| Crystal | Symmetry | Case | Theory | Remark | Result | experimental value |
|---|---|---|---|---|---|---|
| ScNbO₄ | P2₁/c | - | vdW-DF3-opt1 | - | cell volume per atom 11.8 Å^3/atom | - |
| NaNd₂RuO₆ | P2₁/c | at 300 kelvin | r²SCAN | - | force from third-order IFCs as % of that from second-order IFCs at classical thermal displacements 16; percent 4-phonon contribution to τ⁻¹ of heat-carrying phonons 8; tunnelling contribution as a percentage of thermal conductivity 11 | - |
| YTa₃O₉ | P1 | - | r2SCAN shifted to the HSE06 gap | - | n∞ 2.07; ion-clamped dielectric constant 4.28; refractive index at a wavelength of 589 nm 2.12; Δn (long-wavelength limit) 0.015; optical birefringence at 589 nm 0.017; Vd 29 | - |
| Ta₂Al₃Ti₂ | R3̄m | - | r²SCAN | - | mean density of states in a window of roughly ±0.2 eV centred on EF 0.835 states/eV per atom | - |
| AgCdGaTe3 | Cm | - | HSE06 + spin-orbit coupling | - | intrinsic S at T = 300 K (DOS scattering model) -974 μV/K; intrinsic S at T = 600 K (DOS scattering model) -514 μV/K; intrinsic S at T = 900 K (DOS scattering model) -343 μV/K | - |
| Hf₃Zr₂In₂ | C2/m | - | r²SCAN | - | compression modulus 105 GPa | - |
| CoNi₃ | P6₃/mmc | double counting: fixed, bands: r2scan, kelvin: 600 | r2SCAN+DMFT at 600 K with a fixed double counting, paramagnetic | - | paramagnetic DMFT band gap 0.0 eV | - |
| Pt₅Ge₂ | P4/mmm | - | r²SCAN | - | compression modulus 216 GPa | - |
| ScNiSi–diamond(001) interface | - | - | r²SCAN | - | energy per unit interface area 3.58 J/m^2 | - |
| Li₂Pb₉(P₄O₁₃)₂(P₂O₇)₂ | P1̄ | - | r²SCAN | - | cell volume per atom 13.7 Å^3/atom | volume 13.73 Å³/atom (296 K, diffraction) |
| Hf(101̄0)–ML WSe₂ interface | - | - | r2SCAN+rVV10 | - | rigid work of separation 1.455 J/m^2; height of the monolayer above the substrate surface 2.25 angstrom; contact work function 3.935 eV; vacuum level shift on adding the 2D layer 0.241 eV | - |
| Rh3Ir7 | C2/m | - | r²SCAN | - | elastic tensor component C46 1.2 GPa | - |
| Ir₂P–diamond(110) interface | - | - | r2SCAN with HSE06 band edges | this method failed its lab check | electron injection barrier 4.37 eV; hole injection barrier 0.93 eV | - |
| GeS | P63mc | - | HSE06+D3 | - | cell volume per atom 26.2 Å^3/atom | GeS (Pnma): volume 20.54 Å³/atom (diffraction) |
| LaMg₃Ag | Pnma | - | r²SCAN | - | mean Bader atomic volume of lanthanum 30.7 Å3; mean Bader atomic volume of magnesium 15.7 Å3; mean Bader atomic volume of silver 48.6 Å3 | - |
| LaCuAl3 | I4mm | (112) surface, ending in Al over LaAl2 | r²SCAN | - | E_vac − EF 3.95 eV | - |
| AuSn(101̄1)/InP(110) | - | - | r2SCAN+rVV10 | this method failed a lab check: work of separation | work of interfacial separation 0.93 J/m^2 | - |
| Cu₂HgTiS₄ | I4̄2m | - | PET-OMat-S (machine-learned potential) | without LO-TO splitting | ω_max(Γ) 395 cm^-1 | - |
| La₂BiO₅ | C2 | - | r²SCAN | - | compression modulus 93 GPa | - |
| Bi₆CrO₁₂ | R3̄ | - | r²SCAN | - | bismuth electric field gradient (Vzz) -24.6 ×10²¹ V/m²; ηQ(Bi) 0.73; modulus of the bismuth nuclear quadrupole coupling e²Qq/h 251 MHz; highest-frequency Bi NQR line 40.0 MHz; chromium electric field gradient (Vzz) 0.46 ×10²¹ V/m²; ηQ(Cr) 0.00 | - |
| LaCuSb2 | P4/nmm | neutral Sb vacancy, site 2b at 0.75 0.25 0.5, Sb-rich | r2SCAN+rVV10 | - | E_form 1.32 eV | - |
| C8H8Cl2Pt | P21/c | - | r2SCAN+rVV10 | - | Bader partial charge averaged over Pt sites 0.64 e; Bader partial charge averaged over C sites -0.06 e; Bader partial charge averaged over H sites 0.10 e; Bader partial charge averaged over Cl sites -0.51 e | - |
| ZrMn₆Ge₅Sb | P6̄m2 | - | r²SCAN | - | d ln M/d ln V 1.20; bulk modulus −V(∂P/∂V) 126 GPa | - |
| Mg₃Ga₂S₆(112̄0) slab | R3 | outermost layer Ga₂S₃, subsurface S, from the bulk band edges | HSE | - | E_vac − E_CBM 3.80 eV | - |
| Cd₃Hg₃Se₅Te | P3m1 | (101̄0) in-plane biaxial strain of -1.5% | LDA | - | energy relative to the unstrained structure 2.654 meV atom⁻¹; direction-averaged in-plane stress σip (positive for tension) -1.021 GPa | - |
| V₂Co₂Pd | P4/mbm | - | r²SCAN | - | modulus of the cobalt nuclear quadrupole coupling e²Qq/h 43.3 MHz; highest-frequency Co NQR line 9.12 MHz; palladium electric field gradient (Vzz) 1.00 ×10²¹ V/m²; ηQ(Pd) 0.00; modulus of the palladium nuclear quadrupole coupling e²Qq/h 16.0 MHz; highest-frequency Pd NQR line 4.80 MHz | - |
| Rb₃Na₂IrO₆ | C2/m | - | r²SCAN | - | magnitude of the Ir spin magnetic moment with spin-orbit coupling 0.72 μB; total spin moment M_spin with spin–orbit coupling (SOC) 1.86 μB per formula unit | - |
| CsLiSnBr₂Cl₄ | C2 | - | r2SCAN+D3(BJ) | - | formation energy from the elements -1.63 eV per atom | - |
| InP0.378As0.622 | F-43m | random alloy | HSE | - | calculated energy gap 0.78 eV | - |
| YIrBN | P4/nmm | - | r²SCAN | - | compression modulus 221 GPa | - |
| Ga₂Se₃ | C2/m | temperature: 900, bands: hse06, carriers: holes, doping: 19 | strained cells' levels (r2SCAN, without spin-orbit coupling) | - | valence-band deformation potential 1.4 eV | - |
| NbFe₈Al₃ | P3m1 | - | r²SCAN | - | DOS at EF 0.56 per eV per atom | - |